* KAgBe2F6 (potassium silver beryllium fluoride) in C2/c, No. 15: DFT-r2SCAN volume per atom 12.8 A^3/atom
* TiPt8 intermetallic in I4/mmm, No. 139: EAM (force field) volume per atom 15.2 A^3/atom; vs experiment: volume 14.96 Å³/atom (diffraction)